{"compound": "F6 Li1 Mn1 Ti1", "space_group": "P321, no. 150", "method": "r²SCAN+U", "mean spins with what they induce (Mn) [μB]": 5, "mean spins with what they induce (Ti) [μB]": 1}
{"compound": "BaCa4Te5", "space_group": "C2/m", "method": "r²SCAN", "lowest optical phonon at the zone centre (negative if imaginary) [cm⁻¹]": 54.49}
{"compound": "PtRhO4", "space_group": "I41md", "method": "r²SCAN", "field gradient Vzz (Rh) [×10²¹ V/m²]": 5.17, "field gradient's asymmetry (Rh)": 0.90}
{"compound": "AgCu2NbSe4", "space_group": "P-42m", "method": "r²SCAN+rVV10 and r²SCAN", "electron Frohlich coupling": 0.181, "electron polaron binding [meV]": 4.8, "electron polaron mass [m_e]": 1.1, "hole Frohlich coupling": 0.149, "hole polaron binding [meV]": 3.9, "hole polaron mass [m_e]": 0.76}
{"compound": "Hf1 Mg3 Rh4", "space_group": "P4/mmm, no. 123", "method": "r²SCAN", "states at the Fermi level [per eV per atom]": 0.36}
{"compound": "S8 Y1 Zr4", "space_group": "R-3m, no. 166", "method": "r²SCAN", "resistivity times mean free path along worst axis [×10⁻¹⁶ Ω m²]": 81.5}
{"compound": "Ba1 Ga2 Ge1 Se6", "space_group": "C2/c, no. 15", "method": "r²SCAN+rVV10", "electron density of states mass [m_e]": 1.1, "effective density of conduction states at 300 K [per cm³]": 2.7e+19, "distance to the next conduction band [eV]": 0.41, "hole mass [m_e]": 1.2, "hole density of states mass [m_e]": 1.7, "effective density of valence states at 300 K [per cm³]": 5.7e+19}
{"compound": "Ni2Hf3Si2O4", "space_group": "I4/mmm", "method": "r²SCAN", "energy of formation [eV per atom]": -2.17}
{"compound": "Al2 Cu1 O4", "space_group": "Cm, no. 8", "method": "HSE", "sizes of the largest moments within atomic spheres (Cu) [μB]": 0.80, "sizes of the largest moments within atomic spheres (O) [μB]": 0.11}
{"compound": "Ag1 In5 Se4 Te4", "space_group": "P-42m, no. 111", "method": "r²SCAN+rVV10 and r²SCAN", "largest longitudinal e [C/m²]": 0.20, "largest longitudinal d [pC/N]": 5.1, "largest shear d [pC/N]": 9.5, "size of hydrostatic d [pC/N]": 0.0, "largest longitudinal g [mV m/N]": 46.2, "largest thickness coupling k2 [%]": 0.6}
{"compound": "CuAl2(110) (I4/mcm) deposited on CdS(0001)A (P63mc)", "method": "r²SCAN+rVV10 with HSE06 band edges", "remark": "this method failed a lab check: a barrier's change between two metals on one substrate", "electron barrier [eV]": 0.367, "hole barrier [eV]": 1.82}
{"compound": "full-Heusler Co2FeSi", "method": "vdW-DF3-opt2", "net moment [μB per atom]": 1.34, "measured": "saturation moment per atom = 1.468 μB"}